First-principles data

When TiTaZn$_{4}$ in F$\bar{4}$3m, No. 216 is calculated with r2SCAN, the mean atomic volume is 14.6 Å3/atom. When Bi4O7 in P-1 is calculated with r2SCAN, the band gap pressure coefficient is -5.1 meV/GPa, the computed dE_g/d ln V is 0.39 eV, the computed a$_{V}$ (lowest direct gap) is 1.45 eV and the bulk modulus is 75.9 GPa. Measurements on Bi4O7 (P-1) find a bulk modulus of 101 GPa (synchrotron powder XRD in a diamond anvil cell). When Ag$_{5}$Au$_{2}$Zn in Pbam, No. 55 is calculated with r2SCAN, the electric field gradient V$_{zz}$ at Zn is 1.90 ×10²¹ V/m², the EFG asymmetry parameter η at the Zn site is 0.10, the absolute value of eQV_zz/h at the zinc nucleus is 5.62 MHz and the highest zero-field quadrupole resonance frequency of the Zn nuclei is 1.68 MHz. When Y$_{3}$AlO$_{6}$ in Cmc2$_{1}$, No. 36 (300 K) is calculated with r2SCAN, the median free path ℓ of the phonons that carry heat is 42 nm, the median heat-carrier speed is 3.5 km/s and the median τ of heat-carrying phonons is 9.4 ps.